First-principles data

PbFeBr4 (space group C2/m) by r2SCAN+U+rVV10 => ρ_calc 5.29 g/cm³, energy relative to competing phases 53 meV per atom
orthorhombic RhCu (space group Pmmn) by PBEsol => resistivity ρ at 300 K 18.6 micro-ohm cm
hexagonal PrPd6Si4 (space group P-6m2) by r2SCAN => average volume per atom 15.6 Å³ per atom
NaPr2IrO6 (space group P21/c) by a test of r2SCAN's magnetic order (no splitting calculated) => HSE06 mean altermagnetic band splitting 0.000 eV
monoclinic Mn3Cr2O8 (space group C2/m) by r2SCAN => average volume per atom 10.6 Å³ per atom
hexagonal Y2OTe2 (space group P-6m2), (11-20) surface, 6.0 Å slab by PBE => CBM depth below vacuum 3.57 eV
tetragonal LaNb8N (space group P4/nmm) by r2SCAN => computed VBM–CBM gap 0.00 eV
PbFeF7 (space group C2/m), transition: Néel by PBE force theorem => θ_CW (magnetic force theorem) -455 K, spin-wave bandwidth (magnetic force theorem) 38 meV, magnon speed v_m (force theorem) 22.2 km/s
CaMn2Bi2 (space group P21/m) by r2SCAN => maximum local moment m_max 4.36 μB, J_s 0.00 T, energy by which FM order is favored over the best competing order -127 meV per magnetic atom; vs experiment: CaMn2Bi2 (trigonal CaAl2Si2-type, P-3m1): ordered moment = 3.85 μB (for Mn, neutron diffraction)
triclinic yttrium triamide (space group P-1) by r2SCAN+D3 => computed VBM–CBM gap 3.12 eV
orthorhombic PbZrS3 (space group Pnma) by PBE => formation energy per atom -1.16 eV per atom
AlCu (space group P-1), -1% uniaxial strain along [001] by r2SCAN => average volume per atom 13.6 Å³ per atom; vs experiment: unstrained AlCu (C2/m): volume = 14.03 Å³/atom (diffraction)
triclinic Hf3Zr4N7 (space group P-1) by r2SCAN+D3(BJ)-ATM => density of electronic states g(E) within roughly 0.4 eV on either side of the Fermi level 0.311 states/eV per atom
orthorhombic Ba3Hf2SnO9 (space group Immm) by r2SCAN => net magnetic moment μ 0.00 μB/atom
trigonal AlTaCN (space group P3m1) by PET-MAD-S 1.6 (machine-learned potential) => C44 68.71 GPa, Poisson's ratio from the Hill-averaged bulk and shear moduli 0.307, polycrystalline longitudinal sound velocity 6.445 km/s, aggregate shear-wave velocity V_S 3.401 km/s, Debye characteristic temperature from elastic data 487.8 K
hexagonal yttrium monoarsenide (space group P63/mmc), ISPIN = 1 by PBE => ρ_calc 5.31 g/cm³, crystal binding energy relative to isolated atoms 5.00 eV per atom, density of states at the Fermi level 0.11 per eV per atom; vs experiment: YAs (Fm-3m): cohesive energy = 1043 kJ/mol (heats of formation); YAs (phase not stated): density = 5.59 g/cm³ (cubic)
VSe (space group P63/mmc) by HSE03 (remark: not the ground state) => computed VBM–CBM gap 0.00 eV
trigonal LaAl2Ge2 (space group P-3m1) by PBE+D3(BJ) (remark: doubtful: it includes the strain energy of another functional's geometry) => formation energy per atom -0.48 eV per atom
monoclinic DyYO2Te (space group P21/c), temperature: 300, mass of: Y, mass: 162.5 by Boltzmann equation in r2SCAN, with Y's mass set to 162.5 => relative coherence contribution to the lattice thermal conductivity at room temperature (BTE, r2SCAN, one element's mass changed) 6 %, 4-phonon to total scattering rate ratio τ_4ph⁻¹/τ_tot⁻¹ for heat-carrying modes with one element's mass rescaled (phonon BTE, r2SCAN, 300 K) 9 %, mean free path Λ_50 at which the normalized cumulative κ_lat reaches 0.5 (r²SCAN BTE, one element's mass modified, T = 300 K) 10.8 nm
tetragonal KSrTa2O6 (space group P4/mmm) by r2SCAN, for the best-conducting or the mean polarisation => lowest plasmon energy for the most conductive or the average polarisation 1.91 eV
rhombohedral LiBiSe2 (space group R-3m) by r2SCAN => electronic part of the relative permittivity (ε_el) 10.73
NaBiO2 (space group C2/c), start: r²SCAN by G₀W₀@r2SCAN => minimum direct G0W0 band gap (r2SCAN starting point) 2.51 eV, G₀W₀/r²SCAN gap difference E_g(direct) − E_g(fundamental) 0.00 eV
rhombohedral B4N3P (space group R-3m), atomically thin sheet, 1 ML by r2SCAN+D3(BJ) => energy of cleavage 0.29 J/m^2
hexagonal ScCuSn (space group P63mc) by r2SCAN => ρ_calc 6.59 g/cm³, energy relative to competing phases 18 meV per atom, crystal binding energy relative to isolated atoms 4.32 eV per atom, density of states at the Fermi level 0.15 per eV per atom
cubic CsRbMo2F6 (space group F-43m) by r2SCAN+U => ρ_calc 4.52 g/cm³
orthorhombic titanium orthosilicate (space group Cmmm), biaxially strained by -2.25% in the (010) plane by HSE03 => computed lowest direct band-gap energy E_dir 2.396 eV
orthorhombic Mo2PdB3 (space group Cmcm) by r2SCAN => formation energy per atom -0.29 eV per atom
tetragonal CuPt (space group P4/mmm) by MEAM (force field) => average volume per atom 13.5 Å³ per atom
cubic TaNbMo2 (space group Fm-3m) by r2SCAN => lowest ω_opt(Γ) (< 0 if imaginary) 190.8 cm^-1, EPC constant λ 0.272, average distance an electron travels between collisions at room temperature 15.73 nm
2H-MoTe2 (space group P63/mmc), sheet, 1 layer by rev-vdW-DF2 => energy of cleavage 0.37 J/m^2
hexagonal tantalum(III) nitride (space group P-62m) by PBE => density of electronic states g(E) within roughly 0.2 eV on either side of the Fermi level 0.094 states/eV per atom
Cu2Hg2Se2IBr (space group Pmma) by HSE06+D3 => computed smallest valence-to-conduction band separation at the same k-point 1.88 eV, ρ_calc 7.21 g/cm³, energy relative to competing phases 17 meV per atom